DFT-PBEsol gives Sr2GeO4 [I4/mmm] (+1.5% biaxial strain in the (001) plane) (remark: without LO-TO splitting) a maximum zone-center phonon frequency (no LO-TO splitting) of 570 cm⁻¹.

DFT-r2SCAN predicts that CK [Immm] (remark: without LO-TO splitting) has a maximum zone-center phonon frequency (no LO-TO splitting) of 1879 cm⁻¹. Experiment gives CK (I41/acd) a highest zone-centre phonon of 1821 cm⁻¹ (powder, Raman).

LDA+U gives AgAl₂CuO₄ [P6̄m2] (biaxially strained by -1.2% in the (0001) plane) (remark: without LO-TO splitting) a maximum zone-center phonon frequency (no LO-TO splitting) of 847 cm⁻¹.

DFT-PBEsol gives Ba₂I₂MgS₂ [I4/mmm] (remark: without LO-TO splitting) a maximum zone-center phonon frequency (no LO-TO splitting) of 363 cm⁻¹.

DFT-PBEsol predicts that TiRu7 [Cmm2] (remark: without LO-TO splitting) has a maximum zone-center phonon frequency (no LO-TO splitting) of 273 cm⁻¹.

DFT-PBEsol gives Ba₅Mg [P4/mmm] (remark: without LO-TO splitting) a maximum zone-center phonon frequency (no LO-TO splitting) of 161 cm⁻¹.

DFT-r2SCAN gives CaFI [P4/nmm] (remark: without LO-TO splitting) a maximum zone-center phonon frequency (no LO-TO splitting) of 340 cm⁻¹.

DFT-PBEsol gives InO₈Sc₃Sr₂ [Cm] (biaxially strained by +1.5% in the (100) plane) (remark: without LO-TO splitting) a maximum zone-center phonon frequency (no LO-TO splitting) of 629 cm⁻¹.

DFT-PBEsol gives Li₂MgSe₄Ti [I4̄] (remark: without LO-TO splitting) a maximum zone-center phonon frequency (no LO-TO splitting) of 345 cm⁻¹.

DFT-r2SCAN predicts that F₈MgSc₂ [C2/m] (remark: without LO-TO splitting) has a maximum zone-center phonon frequency (no LO-TO splitting) of 606 cm⁻¹.

DFT-PBEsol predicts that PV₃ [Pm3̄n] (remark: without LO-TO splitting) has a maximum zone-center phonon frequency (no LO-TO splitting) of 352 cm⁻¹.

DFT-r2SCAN gives CsNbF6 [R-3] (remark: without LO-TO splitting) a maximum zone-center phonon frequency (no LO-TO splitting) of 667 cm⁻¹.

PBEsol+SOC gives ordered In₀.₂₅Al₀.₇₅Bi [P3m1] (constrained to the InAl₃Sb₄ lattice) (remark: without LO-TO splitting) a maximum zone-center phonon frequency (no LO-TO splitting) of 311 cm⁻¹.

DFT-r2SCAN gives Ba2SeO5 [I4mm] (remark: without LO-TO splitting) a maximum zone-center phonon frequency (no LO-TO splitting) of 809 cm⁻¹.

MACE-MPA-0+D3(BJ) (machine-learned potential) predicts that S₂SeTe₂Zn₅ [R3m] (uniaxial strain ε = +1% along [11̄00]) (remark: without LO-TO splitting) has a maximum zone-center phonon frequency (no LO-TO splitting) of 311 cm⁻¹.

MACE-MPA-0 (machine-learned potential) predicts that HgS₂Se₂Zn₃ [Pm] (remark: without LO-TO splitting) has a maximum zone-center phonon frequency (no LO-TO splitting) of 291 cm⁻¹.